First-principles data

Task: estimate the r2SCAN+rVV10 result for NbNiBiO5 (Pm).
Answer: mass density 6.67 g/cm^3, decomposition energy (negative if stable) 188 meV/atom and cohesive energy Ec 5.44 eV atom⁻¹

Task: estimate the HSE result for Y2CrO6 (C2/c).
Answer: calculated bandgap 3.14 eV

Q: What does GGA-PBEsol give for zinc-blende CdS?
A: The atomic volume is 24.8 Å^3/atom.
When it is measured, the volume is 24.81 Å³/atom (diffraction).

Task: estimate the vdW-DF3-opt2 result for Bi8Te3 (R-3m).
Answer: mass density 8.84 g/cm^3, decomposition energy (negative if stable) 15 meV/atom and total DOS at the Fermi energy 0.05 per eV per atom

Q: What does r²SCAN give for Li2FePdO4 (P2/m)?
A: The FM stabilisation energy against the most favourable competing order is -4 meV per magnetic atom.

Task: estimate the r²SCAN result for Sn2PS (P4/mmm).
Answer: mass density 5.47 g/cm^3 and total DOS at the Fermi energy 0.363 per eV per atom

Q: What does GGA-PBEsol give for YPd2Be4 (I4/mmm)?
A: The mass density is 6.40 g/cm^3 and the total DOS at the Fermi energy is 0.24 per eV per atom.

Task: estimate the PBEsol, at 300 K with vibrations result for Al5Ni3Mo4B4 (Pmmm).
Answer: PBEsol volume at 300 K including vibrational effects 11.51 Å^3/atom

Q: What does PET-OMAD-S (machine-learned potential) give for Al2GaPSb2 (P3m1)?
A: The bulk elastic modulus is 58 GPa.

Q: What does r²SCAN give for ordered RhGa0.5Al0.5 (P4/mmm)?
A: The atomic volume is 13.3 Å^3/atom.

Task: estimate the GGA-PBEsol result for fcc Ca (biaxially strained by +2% in the (111) plane, cell otherwise fixed).
Answer: ρ0 × λ (∥ c) 12.62 10⁻¹⁶ Ω m², E_strain 4.178 meV/atom and mean biaxial stress (tension positive) 0.821 GPa

Q: What does GGA-PBE give for a B_{Si} center (site 4 of 5) in SnSi5Ge6 (Pm) (substitution level 1/10)?
A: The calculated E_gap (HOMO-LUMO) is 0.000 eV.

Task: estimate the PET-OMAD-S (machine-learned potential) result for Sn2GaY2Sb (Amm2).
Answer: lowest optical phonon frequency at Γ (imaginary shown as negative) 43.97 1/cm

Q: What does r²SCAN give for Ba5Sb3 (P6_3/mcm)?
A: The mass density is 5.03 g/cm^3, the decomposition energy (negative if stable) is -34 meV/atom and the cohesive energy Ec is 3.47 eV atom⁻¹.
When it is measured, the density is 5.25 g/cm³ (Mn5Si3 type, X-ray diffraction).

Q: What does r2SCAN+rVV10 give for ReRbF5 (P4/mmm)?
A: The mass density is 4.73 g/cm^3, the decomposition energy (negative if stable) is 65 meV/atom and the cohesive energy Ec is 4.46 eV atom⁻¹.

Q: What does GGA-PBEsol give for FeSi-type OsSi (P2_13)?
A: The lowest optical phonon frequency at Γ (imaginary shown as negative) is 119.1 1/cm, the average κL at 300 K is 15.31 W/m-K and the lattice thermal conductivity (κxx + κyy + κzz)/3 at 300 K with one isotope per element is 15.54 W/m-K.

Task: estimate the GGA-PBE result for W2TaCu (P4mm).
Answer: calculated bandgap 0.00 eV

Q: What does r²SCAN give for BeNaPO4 (I-4)?
A: The net magnetization is 0.00 μB per atom.

Task: estimate the GGA-PBE result for CdH2O2 (P-3m1).
Answer: electron band mass 0.32 m₀

Q: What does SevenNet-l3i5 (machine-learned potential) give for Al3NiPtIr (P4mm) (remark: without LO-TO splitting)?
A: The highest optical phonon frequency at Γ is 385 1/cm.

Task: estimate the RPBE result for purple gold (Al2Au) (compare: elements).
Answer: V_RPBE 18.91 Å^3/atom and RPBE formation energy -0.417 eV atom⁻¹
Experimentally, it has a volume of 18.00 Å³/atom (diffraction) and a formation enthalpy of -30.2 kcal/mol (298 K).

Q: What does r²SCAN give for CuNb (I4_1/amd)?
A: The basal-plane ρλ is 11.90 10⁻¹⁶ Ω m² and the ρ0 × λ (∥ c) is 5.132 10⁻¹⁶ Ω m².

Task: estimate the r2SCAN+U result for MoFeSr2O6 (P2_1/c).
Answer: largest atomic magnetic moment 3.55 μB, net magnetization 0.37 T and FM stabilisation energy against the most favourable competing order 1 meV per magnetic atom
When MoFeSr2O6 (orthorhombic) is measured, the saturation magnetisation is 0.25 T.

Q: What does r²SCAN give for 1H-AlCaSi (P-6m2)?
A: The atomic volume is 22.3 Å^3/atom.

Task: estimate the LDA result for ordered W0.8Mo0.2C (P-6m2) (compare: mixture).
Answer: volume in the local-density approximation 10.10 Å^3/atom and E_f (LDA) -0.249 eV atom⁻¹

Task: estimate the HSE result for RaIF (P4/nmm).
Answer: calculated bandgap 5.24 eV

Task: estimate the r²SCAN result for ThCuKTeS2 (Cmcm).
Answer: net magnetization 0.00 μB per atom

Task: estimate the PET-OMat-S+D3(BJ) (machine-learned potential) result for Al2InSbAs2 (I-4m2).
Answer: bulk elastic modulus 60 GPa

Task: estimate the HSE result for ScCa2SbO6 (Fm-3m).
Answer: calculated bandgap 5.69 eV

Task: estimate the r2SCAN+rVV10 result for SnZnRh2Mg4 (P-4m2).
Answer: net magnetization 0.00 μB per atom

Q: What does GGA-PBEsol give for defect chalcopyrite In2ZnSe4?
A: The bulk elastic modulus is 34 GPa.

Task: estimate the HSE result for Au2NaK3As2 (P2_1/m).
Answer: calculated bandgap 1.34 eV